Crystal & Space group & Case & Functional & Remark & Result & measured \\
\hline
body-centered cubic W & - & - & r2SCAN & - & V/N 16.0 Å^3/atom & volume = 15.85 Å³/atom (diffraction) \\
D022 VAl3 & I4/mmm & -2.4% uniaxial strain along [110], other dimensions held & LDA & doubtful & density of states N(E) averaged over approximately E_F ± 0.2 eV 0.203 states/eV per atom & - \\
Ba2TiSnO6 & No. 123 & -1% axial strain in the [001] direction & rigid-ion Morse (force field) & - & strain energy 0.773 meV/atom; applied uniaxial stress (σ > 0 for tension) -1.854 GPa & - \\
Mn2FeO6 & P21/c & - & r²SCAN+U & - & formation energy per atom -1.63 eV atom⁻¹ & - \\
SrPt2Si2 & P4/nmm & - & r²SCAN+rVV10 & - & energy width of the hyperbolic regime 0.00 eV; C*_ab 17; lightness L* 82; a* -4; CIE b* 16; minimum principal-axis plasma energy ħω_p,min 2.46 eV & - \\
CrPtSb & P213 & no spin & r2SCAN & - & rigidity modulus 9 GPa; elastic modulus 27 GPa & - \\
KCl2F & No. 187 & - & HSE06 & - & formation energy per atom -1.39 eV atom⁻¹ & - \\
Cd2P2Se6 & No. 163 & - & HSE06 & - & theoretical band-gap energy 2.11 eV & Cd2P2Se6 (R-3): band gap = 2.29 eV \\